Calculated properties

formula & space group & theory & B0 [GPa] & observed \\
\hline
Ni2Cu3In5 & Cm, monoclinic & MACE-MPA-0 (machine-learned potential) & 87 & - \\
HfAgSn2 & P4/mmm, tetragonal & PET-OMAD-S (machine-learned potential) & 92 & - \\
Ca3Pd2Zn7 & R-3m, rhombohedral & DFT-r2SCAN & 68 & - \\
VNi & P2_1/m, monoclinic & DFT-PBEsol & 226 & - \\
Zr2MoZn & P4/mmm, tetragonal & DFT-r2SCAN & 123 & - \\
PdH & F-43m, cubic & r²SCAN+rVV10 & 168 & PdH (Fm-3m): bulk modulus = 147 GPa (X-ray diffraction to 100 GPa) \\
Ba2RuZnN & P4/mmm & r²SCAN+rVV10 & 62 & - \\
Hf2Ru12P7 & P-6, hexagonal & DFT-r2SCAN & 261 & - \\
Na3NO3Se & R3c, rhombohedral & MACE-MPA-0 (machine-learned potential) & 40 & - \\
Sr2Al2GeO7 & P2_1, monoclinic & DFT-r2SCAN & 100 & - \\
La2AuNi2 & Immm & DFT-PBEsol & 88 & - \\
Ca3Ir & Pnma, orthorhombic & DFT-r2SCAN & 37 & - \\
BaAu4ZnIn & I-4m2 & DFT-PBEsol & 88 & - \\
Ca2Au3ZnAl4 & P-4m2, tetragonal & DFT-r2SCAN & 85 & - \\
O3-NaTiO2 & - & DFT-r2SCAN & 133 & - \\
Zn2AuInSn2Te8 & P222, orthorhombic & r²SCAN+rVV10 & 35 & - \\